{"compound": "cotunnite-type manganous fluoride", "space_group": "Pnma", "method": "r2SCAN+U", "vibrational free energy at 50 K [meV atom⁻¹]": 45, "vibrational free energy at 100 K [meV atom⁻¹]": 43, "vibrational free energy at 200 K [meV atom⁻¹]": 31, "vibrational free energy at 298 K [meV atom⁻¹]": 10, "vibrational free energy at 600 K [meV atom⁻¹]": -97, "vibrational free energy at 1000 K [meV atom⁻¹]": -296}
{"compound": "hexagonal Sr5Bi3", "space_group": "P6_3/mcm", "method": "r2SCAN+rVV10", "ħω_p [eV]": 0.52, "RMS Fermi velocity [×10⁵ m/s]": 2.67, "ρλ [×10⁻¹⁶ Ω m²]": 554, "min. plasma freq. [eV]": 0.33, "ħω_p (max) [eV]": 0.76, "resistivity scaling figure of merit ρλ for the best axis [×10⁻¹⁶ Ω m²]": 291}
{"compound": "tetragonal Ag2MgGeTe4", "space_group": "I-4", "method": "HSE06", "calculated minimum direct band gap [eV]": 1.09}
{"compound": "tetragonal ordered Hf0.5Ti0.5O2", "space_group": "I-4m2", "method": "r2SCAN", "net magnetic moment μ [μB per atom]": 0.00}
{"compound": "spinel magnesium scandium selenide", "method": "HSE06 with spin–orbit coupling", "thermoelectric power of the undoped crystal at 900 K [uV/K]": -199}
{"compound": "BeCdSi2As4", "space_group": "I-4", "method": "PBEsol", "E_f [eV atom⁻¹]": -0.11}
{"compound": "Ti3Ru5", "space_group": "P4/mmm", "method": "PET-OMat-S (machine-learned potential)", "volume per atom [Å³ per atom]": 14.6}
{"compound": "Fm-3m Cu(110) on I23 Bi12SiO20(110)", "method": "r2SCAN+rVV10 with HSE06 band edges", "remark": "this method failed a lab check: a barrier's change between two metals on one substrate", "E_F − E_v at the interface [eV]": 2.22}
{"compound": "tetragonal Ba2YPt4Sn3", "space_group": "P-4m2", "method": "r2SCAN", "colour parameter L*": 72, "CIE a*": 9, "CIE 1976 b* coordinate": 6, "CIE 1976 a,b chroma": 11}
{"compound": "rhombohedral UCoH6", "space_group": "R-3m", "method": "r2SCAN", "E_f [eV atom⁻¹]": -0.29}
{"compound": "tetragonal Mg5Zn", "space_group": "P4/mmm", "system": "neutral Mg vacancy (site 2 of 3), calculated in a cell of 54 atoms", "method": "HSE06", "near-Fermi-level density of states (DOS, window half-width ≈ 0.4 eV) [states/eV per atom]": 0.365}
{"compound": "monoclinic Ba3AsS", "space_group": "P2_1/m", "method": "r2SCAN+rVV10", "EFG tensor eigenvalue V_zz for As [×10²¹ V/m²]": -5.52, "η_Q(As)": 0.23, "absolute value of eQV_zz/h at the arsenic nucleus [MHz]": 41.5, "As NQR frequency ν_NQR (highest line) [MHz]": 20.9, "EFG tensor eigenvalue V_zz for S [×10²¹ V/m²]": -0.26, "η_Q(S)": 0.33}
{"compound": "tetragonal Ba3ZnAs2O", "space_group": "P4/mmm", "system": "under 2 GPa pressure", "method": "r2SCAN", "unit-cell edge length a [Å]": 4.567, "c lattice constant [Å]": 10.59, "ρ [g cm⁻³]": 4.835, "⟨d_NN⟩ [Å]": 2.515, "minimum first-shell distance around As [Å]": 2.253, "distance from As to its farthest first-shell neighbor [Å]": 2.253}
{"compound": "tetragonal bismuth cuprate", "space_group": "I4/mmm", "experimental value": "Bi2CuO4 (P4/ncc): ordered moment 0.93 μB (for Cu, 1.5 K, neutron powder diffraction)", "method": "HSE06", "largest magnitude of the magnetisation integrated over one Cu-centred atomic sphere [μB]": 0.66}
{"compound": "orthorhombic lutetium monosilicide", "space_group": "Cmcm", "method": "PET-MAD-S 1.6 (machine-learned potential)", "lowest q = 0 optical phonon frequency ν_opt (minus sign if imaginary) [cm^-1]": 106.7}
{"compound": "Ta3W2Ti", "space_group": "P3m1", "method": "PBEsol", "lowest q = 0 optical phonon frequency ν_opt (minus sign if imaginary) [cm^-1]": 113.8, "ab-plane electron-phonon resistivity at 300 K [μΩ cm]": 21.40, "c-axis resistivity due to electron-phonon scattering at 300 K [μΩ cm]": 21.34, "electron-phonon coupling constant λ": 0.585, "mean free path of electrons at 300 K [nm]": 4.000}
{"compound": "orthorhombic Ca2Si", "space_group": "Pnma", "method": "r2SCAN", "percent expansion of the a axis for 1% volume expansion": 0.49, "percent change in lattice parameter b per 1% change in volume": 0.23, "percentage change in lattice constant c for a volume change of 1%": 0.27}
{"compound": "rhombohedral Ta4Co7Ag", "space_group": "R-3m", "method": "MACE-MPA-0 (machine-learned potential)", "E_f [eV atom⁻¹]": -0.05}
{"compound": "HgNpCl5", "space_group": "P-1", "method": "r2SCAN+rVV10", "mean Bader charge on mercury atoms [e]": 0.58, "mean Bader charge on neptunium atoms [e]": 2.32, "mean Bader charge on chlorine atoms [e]": -0.58}
{"compound": "rhombohedral K2CeI6", "space_group": "R-3", "method": "r2SCAN+rVV10 shifted to the HSE06 gap", "n_⊥c (λ = 589 nm)": 2.45, "refractive index n_c at 589 nm": 2.48}
{"compound": "monoclinic Cd2ZnWO6", "space_group": "P2_1/c", "system": "substitutional Hg on the Zn site, site fraction 1/4", "method": "r2SCAN", "unit-cell edge length a [Å]": 5.401, "lattice parameter b [Å]": 5.544, "c lattice constant [Å]": 9.553, "doped-site bond distance d_avg, averaged over the 6 nearest neighbours [Å]": 2.285, "change in cell volume per atom [%]": 3.106}
{"compound": "orthorhombic CoNiGa2", "space_group": "Cmcm", "method": "r2SCAN", "unscreened intraband plasma energy [eV]": 6.30, "first (lowest) plasmon energy [eV]": 17.94, "solar absorptance α_s (opaque) [%]": 43, "daylight transmission at 10 nm thickness [%]": 34, "width of the hyperbolic region [eV]": 0.00, "avg. Im ε_inter for λ from 800 to 2500 nm": 13}
{"compound": "La3Mg4Sb5O21", "space_group": "C2", "system": "(001) surface", "method": "r2SCAN", "surface energy σ [J/m²]": 2.03}
{"compound": "trigonal ScNiPtGa", "space_group": "P-3m1", "method": "r2SCAN", "scandium 3d occupation number per atom": 1.8, "E_F-referenced center of mass of the occupied Sc 3d partial DOS [eV]": -2.39, "nickel 3d occupation number per atom": 8.9, "E_F-referenced center of mass of the occupied Ni 3d partial DOS [eV]": -1.76, "platinum 5d occupation number per atom": 9.0, "E_F-referenced center of mass of the occupied Pt 5d partial DOS [eV]": -3.72}
{"compound": "tetragonal CsNa2CuS2", "space_group": "I4/mmm", "method": "r2SCAN+rVV10 shifted to the HSE06 gap", "photon energy at which the direct absorption coefficient reaches 1 μm⁻¹ [eV]": 4.06, "calculated absorption onset energy minus bandgap [eV]": 0.77, "photon energy at which the direct absorption coefficient reaches 10 μm⁻¹ [eV]": 4.36, "direct absorption coefficient at 589 nm [per μm]": 0.00, "photovoltaic efficiency limit of a 0.5 μm film from direct optical transitions [%]": 0.0}
{"compound": "orthorhombic NiSiSe", "space_group": "Pca2_1", "method": "r2SCAN", "EFG tensor eigenvalue V_zz for Ni [×10²¹ V/m²]": -1.93, "η_Q(Ni)": 0.82, "absolute value of eQV_zz/h at the nickel nucleus [MHz]": 7.56, "Ni NQR frequency ν_NQR (highest line) [MHz]": 4.18, "EFG tensor eigenvalue V_zz for Si [×10²¹ V/m²]": 3.68, "η_Q(Si)": 0.12}
{"compound": "rhombohedral KLaTe2", "space_group": "R-3m", "method": "r2SCAN+rVV10 shifted to the HSE06 gap", "calculated absorption onset energy minus bandgap [eV]": 0.61, "photon energy at which the direct absorption coefficient reaches 10 μm⁻¹ [eV]": 2.91, "direct absorption coefficient at 589 nm [per μm]": 0.00, "photovoltaic efficiency limit of a 0.5 μm film from direct optical transitions [%]": 5.2}
{"compound": "tetragonal Ti2CoNi", "space_group": "P4/mmm", "method": "r2SCAN", "EFG tensor eigenvalue V_zz for Ti [×10²¹ V/m²]": 0.11, "η_Q(Ti)": 0.00, "absolute value of eQV_zz/h at the titanium nucleus [MHz]": 0.636, "Ti NQR frequency ν_NQR (highest line) [MHz]": 0.136, "EFG tensor eigenvalue V_zz for Co [×10²¹ V/m²]": 0.11, "η_Q(Co)": 0.00}
{"compound": "triclinic ordered Hf0.875Ti0.125O2", "space_group": "P-1", "method": "r2SCAN", "stiffness coefficient c44 [GPa]": 118, "stiffness coefficient c55 [GPa]": 123, "stiffness coefficient c66 [GPa]": 91.3, "stiffness coefficient c14 [GPa]": 0.9, "stiffness coefficient c15 [GPa]": -30.8, "stiffness coefficient c16 [GPa]": 17.0}
{"compound": "hexagonal Sc3RuGa3Sn2", "space_group": "P-62m", "method": "r2SCAN", "distance between the nearest ruthenium and gallium atoms [Å]": 2.61, "distance between the nearest scandium and ruthenium atoms [Å]": 2.69, "distance between the nearest gallium and tin atoms [Å]": 2.79}
{"compound": "rhombohedral CdHg2Zn2Te5", "space_group": "R3m", "method": "Stillinger-Weber (force field)", "lowest q = 0 optical phonon frequency ν_opt (minus sign if imaginary) [cm^-1]": 12.85}
{"compound": "hexagonal LiLuAg", "space_group": "P-62m", "method": "HSE06", "volume per atom [Å³ per atom]": 21.6}